* Al in place of Si at the interface of TiSi(010) on Si(110), 1.59×10¹⁴ per cm²: HSE (remark: an idealized interface; the same calculation in r2SCAN failed its lab check) ΦBn 0.58 eV, p-type SBH 0.57 eV
* Ca2Au3Al5 [Cmc21]: r²SCAN second-order elastic constant C44 24.3 GPa, second-order elastic constant C55 44.8 GPa, second-order elastic constant C66 46.9 GPa
* SrTiO3 [R-3c], Co-on-Ti substitution: r²SCAN with HSE06 band edges (remark: further charges may be stable; By its imaginary polar vibration the perfect crystal would distort at 0 K, and these numbers are for the undistorted form) full width at half maximum of the emission band at 300 K for electron capture at charge 0 0.58 eV
* ordered Ge0.5Si0.5 [P-3m1]: HSE calculated energy band gap 0.74 eV [lab value: Ge0.5Si0.5 (alloy, amorphous): optical gap 1.43 eV (film, hydrogenated a-Si,Ge:H, about 50 at.% Ge, magnetron sputtered, Tauc plot)]
* CaCd2As2 [P-3m1]: r²SCAN CBM effective mass 0.10 m0
* ordered Ba1.5Sr0.5Ni [C2/m]: r²SCAN+rVV10 (remark: metallic, and in good metals electrons carry most of the heat) ratio of bulk modulus to shear modulus 1.64, longitudinal wave velocity 2.36 km s⁻¹, shear wave velocity 1.37 km s⁻¹, average acoustic velocity 1.52 km s⁻¹, Debye temperature (ΘD) 130 K, κph,min 0.24 W/mK
* WNi4Pt [F-43m]: r²SCAN Curie temperature 83 K, magnetic transition temperature (MFA) 127 K, ΘCW 127 K, magnon bandwidth 328 meV
* Te2Br [Cm]: r²SCAN+rVV10 atomic volume 33.9 Å³ per atom [lab value: Te2Br (Pnma): volume 31.98 Å³/atom (diffraction)]
* Cs2Pa3ReO12 [R-3m]: r²SCAN shifted to the HSE06 gap + spin-orbit coupling ordinary index no at 589 nm (E ⊥ c) 2.11, refractive index for 589 nm light polarised parallel to the c-axis 2.10
* MoCoNi3 [Cm]: r²SCAN formation energy 0.02 eV atom⁻¹
* La3CoWO6S3 [P63/m]: r²SCAN abs(CQ) for O 2.29 MHz, frequency of the uppermost O NQR line 0.614 MHz, principal EFG component Vzz at the S site -9.67 ×10²¹ V/m², EFG asymmetry parameter η at the S site 0.21, abs(CQ) for S 16.2 MHz, frequency of the uppermost S NQR line 8.17 MHz
* amorphous Sb25Te75: r²SCAN with HSE06's shift (remark: a learned potential made the glass) refractive index (1550 nm) 5.225
* PtTiO4 [I41md], n-type carriers: r²SCAN + spin-orbit coupling (remark: The undoped crystal's own electrons and holes change the coefficient by 10 μV/K or more up to 10¹⁸ per cm³ at 900 K, and the second set's often at heavier doping and lower temperature too. Those values hang on the gap, and on giving electrons and holes the same relaxation time. r2SCAN usually makes a gap too narrow. HSE06 gives these bands a gap of 2.34 eV) absolute Seebeck coefficient S(T = 300 K) at doping level N = 1e+18 cm⁻³ -560 μV K⁻¹, absolute Seebeck coefficient S(T = 300 K) at doping level N = 1e+19 cm⁻³ -363 μV K⁻¹, absolute Seebeck coefficient S(T = 300 K) at doping level N = 1e+20 cm⁻³ -179 μV K⁻¹, absolute Seebeck coefficient S(T = 300 K) at doping level N = 1e+21 cm⁻³ -50 μV K⁻¹
* RbCo(SO4)2 [C2/m]: r²SCAN+U electron effective mass mn* (density of states) 8.5 m0, effective density of states for electrons at T = 300 K 6.2e+20 cm^-3, energy distance to the next-lowest conduction band with the same spin orientation 0.21 eV, valence-band hole effective mass 6.3 m0, hole density-of-states effective mass 8.9 m0, VB effective density of states at 300 K 6.6e+20 cm^-3
* tetragonal CdP2, migration of the Cd vacancy, ion charge: 2, path: the easiest: r²SCAN on a learned potential's paths Em 0.72 eV
* Cs2HgCl2F2 [I4/mmm]: r²SCAN+rVV10 ΔE_hull 0.0 meV per atom, cohesive energy Ec 3.09 eV atom⁻¹, density ρ 5.10 g/cm^3, E_form (SOC) -2.128 eV atom⁻¹
* HfRh6Ga5 [Cmmm]: r²SCAN real permittivity ε′ at 633 nm 6.6, imaginary part of the relative permittivity at 633 nm 15
* TiTaC2 [R-3m]: r²SCAN free-carrier plasma frequency 6.28 eV, root-mean-square Fermi velocity 7.53 ×10⁵ m/s, figure of merit ρ0λ 9.71 ×10⁻¹⁶ Ω m², lowest Drude plasma frequency 6.19 eV, ħω_p (max) 6.46 eV, resistivity–mean free path product along the best axis 9.26 ×10⁻¹⁶ Ω m²
* BaSr2OsO6(O2) [P2/m]: HSE calculated minimum direct band gap 1.22 eV, calculated electronic band gap Eg with SOC included 1.10 eV, calculated minimum vertical band gap in the presence of SOC 1.14 eV
* ScAg2Zn2 [Cm]: r²SCAN reflectivity at 450 nm 42 %, reflectivity at 550 nm 54 %, reflectivity at 633 nm 59 %, reflectivity at 650 nm 59 %
* SrSbO2Br [Cmcm]: r²SCAN CBM effective mass 0.70 m0
* AgPtAsS2 [Cmc21]: r²SCAN + spin-orbit coupling (remark: The undoped crystal's own electrons and holes change the coefficient by 10 μV/K or more up to 10¹⁸ per cm³ at 300 K, up to 10¹⁹ at 600 K and up to 10²⁰ at 900 K, and the second set's often at heavier doping and lower temperature too. Those values, of which some even have their sign reversed, hang on the gap, and on giving electrons and holes the same relaxation time. r2SCAN usually makes a gap too narrow. HSE06 gives these bands a gap of 0.69 eV) intrinsic S at T = 300 K (DOS scattering model) -131 μV K⁻¹, intrinsic S at T = 600 K (DOS scattering model) -23 μV K⁻¹
* Ba3As2S8 [R-3m]: r²SCAN+rVV10 band gap pressure coefficient -35.6 meV/GPa, calculated ∂Eg/∂(ln V) 1.54 eV, calculated dE_g^dir/d ln V 1.54 eV, incompressibility K 43.2 GPa
* Ta3Cr [Immm]: r²SCAN free-carrier plasma frequency 6.00 eV, root-mean-square Fermi velocity 4.99 ×10⁵ m/s, figure of merit ρ0λ 7.25 ×10⁻¹⁶ Ω m², lowest Drude plasma frequency 4.61 eV, ħω_p (max) 7.20 eV, resistivity–mean free path product along the best axis 4.92 ×10⁻¹⁶ Ω m²